With DFT-PBEsol, we obtain for α-SnS [Pnma] (+2% biaxial strain in the (100) plane) (remark: doubtful: it relaxed to a cell whose proportions differ from the given one's by over 8%) a volume per atom of 24.1 Å^3/atom. When unstrained SnS (Pnma) is measured, the volume is 24.19 Å³/atom (diffraction).
Calculations on tetragonal Ru2HfY [P4/mmm] with DFT-r2SCAN yield a volume per atom of 18.1 Å^3/atom.
Calculations on monoclinic Ni8Co3 [C2/m] with EAM (force field) yield a volume per atom of 11.0 Å^3/atom.
Calculations on Ga4N3P [Amm2] with GFN1-xTB (tight binding) yield a volume per atom of 15.4 Å^3/atom.
With r2SCAN+rVV10, we obtain for orthorhombic SnAlTlTe3 [Cmcm] a volume per atom of 32.8 Å^3/atom.
With optB86b-vdW, we obtain for 1T-NbTe2 [P-3m1] a volume per atom of 26.4 Å^3/atom. In experiments on NbTe2 (C2/m), the volume is 26.20 Å³/atom (diffraction).
With rVV10, we obtain for triclinic C6H12S2 [P-1] a volume per atom of 9.8 Å^3/atom.
With DFT-r2SCAN, we obtain for trigonal TiHf2SiC4 [P3m1] (at p = 4 GPa) a volume per atom of 13.5 Å^3/atom.
With r2SCAN+rVV10, we obtain for Sn3O4 [P21/c] (-1% uniaxial strain along [001]) a volume per atom of 16.1 Å^3/atom.
With r2SCAN+U, we obtain for orthorhombic CoLa2O4 a volume per atom of 13.9 Å^3/atom. Experimentally, it has a volume of 13.50 Å³/atom (diffraction).
Calculations on hexagonal LiCsS [P-6m2] with DFT-PBEsol yield a volume per atom of 26.5 Å^3/atom.
With DFT-r2SCAN, we obtain for monoclinic TaAcO4 [P21/c] a volume per atom of 15.6 Å^3/atom.
With DFT-r2SCAN, we obtain for monoclinic BiIn4Ag [C2/m] a volume per atom of 26.5 Å^3/atom.
Calculations on cubic Zn4Pt4RhIr3Sc4 [P-43m] with DFT-r2SCAN yield a volume per atom of 15.3 Å^3/atom.
Calculations on RuCo2Ni2 [R-3m] (+1.6% biaxial strain in the (0001) plane) with MACE-MPA-0 (machine-learned potential) yield a volume per atom of 12.1 Å^3/atom.
Calculations on Y4FeAu [C2/c] with DFT-r2SCAN yield a volume per atom of 26.6 Å^3/atom.
With DFT-r2SCAN, we obtain for HfZrBiAs [P-3m1] a volume per atom of 22.8 Å^3/atom.
Calculations on monoclinic PuCa2NaBr8 [P2/m] with r2SCAN+rVV10 yield a volume per atom of 32.4 Å^3/atom.
With r2SCAN+rVV10, we obtain for monoclinic NaSbAt4 [C2/m] a volume per atom of 41.2 Å^3/atom.
With DFT-r2SCAN, we obtain for hexagonal RhMn3H [P63/mmc] a volume per atom of 11.6 Å^3/atom.
Calculations on cubic NaTaO3 [Pm-3m] with PET-OMat-S (machine-learned potential) yield a volume per atom of 12.6 Å^3/atom. In experiments on NaTaO3 (Pm-3m), the volume is 12.15 Å³/atom (diffraction).
Calculations on triclinic TcKH2F8 [P-1] with r2SCAN+rVV10 yield a volume per atom of 13.3 Å^3/atom.
Calculations on GeSi5 [P-3m1] (+2% uniaxial strain along [0001]) with DFT-r2SCAN yield a volume per atom of 20.8 Å^3/atom.
With r2SCANh, we obtain for monoclinic Nb2Sr3O8 [C2/m] (without spin polarization) a volume per atom of 15.7 Å^3/atom.